First-principles data

At the HSE06 level, NaFeI4 [I-4, #82] shows a computed minimum direct band gap of 2.43 eV and a computed E_g (with SOC) of 2.26 eV. According to r²SCAN, K10SrSn12 [I-43m, #217] has a computed minimum direct band gap of 1.27 eV and a computed E_g (with SOC) of 1.22 eV. At the HSEsol level, Pb3TiO5 [P2_1, #4] shows a computed minimum direct band gap of 3.71 eV, a computed E_g (with SOC) of 3.28 eV, a density of 7.87 g/cm^3 and an E_hull (compound itself excluded from the hull) of 41 meV per atom. According to HSE06, Na2Tl2OsO6 [C2/m, #12] has a computed minimum direct band gap of 0.45 eV, a computed E_g (with SOC) of 0.22 eV and a computed minimum direct band gap with spin-orbit coupling of 0.35 eV. At the r2SCAN+rVV10 level, C12H11N2O8V [P2_1/m, #11] shows a computed minimum direct band gap of 2.52 eV. According to HSE06, TiSn4O10 [P-1] has a computed minimum direct band gap of 3.70 eV, a computed E_g (with SOC) of 3.71 eV and a computed minimum direct band gap with spin-orbit coupling of 3.71 eV. According to HSE06, spinel Lu2MnSe4 has a computed minimum direct band gap of 2.13 eV. At the HSE06 level, K2MoH7 [C2/c, #15] shows a computed minimum direct band gap of 3.29 eV. According to HSE06, Na(NH3)I [P2_1/m, #11] has a computed minimum direct band gap of 4.61 eV. At the HSE06 level, In2V3Cl8 [P6_3/mmc, #194] shows a computed minimum direct band gap of 2.66 eV. According to HSE06, Mg2InTaO6 [R3] has a computed minimum direct band gap of 5.69 eV, a density of 6.54 g/cm^3 and an E_hull (compound itself excluded from the hull) of 20 meV per atom. At the r2SCAN+rVV10 level, C22H32N2NiO10 [P1, #1] shows a computed minimum direct band gap of 3.01 eV. At the HSE06 level, KNa2POS3 [Cm, #8] shows a computed minimum direct band gap of 4.39 eV and a computed E_g (with SOC) of 4.26 eV. According to HSE06, KSO2Cl [P21] has a computed minimum direct band gap of 4.51 eV and a computed E_g (with SOC) of 4.41 eV. According to HSE06, Ga2GeTe [I-42d] has a computed minimum direct band gap of 1.03 eV. According to HSE06, Ra3TcO6 [C2/m, #12] has a computed minimum direct band gap of 1.34 eV. At the HSE06 level, MgVAsO6 [P-31c] shows a computed minimum direct band gap of 2.90 eV and a computed E_g (with SOC) of 2.81 eV. According to r2SCAN+rVV10, Rb2PbU3S8 [R3m, #160] has a computed minimum direct band gap of 0.40 eV and a computed E_g (with SOC) of 0.32 eV. At the HSE06 level, Li4Pa3Se8 [R-3m, #166] shows a computed minimum direct band gap of 2.07 eV. According to r²SCAN, ZrO2 [C2/m] has a computed minimum direct band gap of 5.00 eV. Measurements on ZrO2 (monoclinic, P21/c) find a smallest direct gap of 5.3 eV (electron energy loss spectroscopy). At the r2SCAN+rVV10 level, C10H12N8O4 [C2/c, #15] shows a computed minimum direct band gap of 2.17 eV. According to r2SCAN+rVV10, SrCa2Se3 [Immm] has a computed minimum direct band gap of 3.09 eV. At the HSE06 level, LiBe2BO4 [Pmn2_1, #31] shows a computed minimum direct band gap of 9.86 eV. At the HSE06 level, Ca5Sn2Te2 [Cmce, #64] shows a computed minimum direct band gap of 1.33 eV, a computed E_g (with SOC) of 1.25 eV and a computed minimum direct band gap with spin-orbit coupling of 1.31 eV.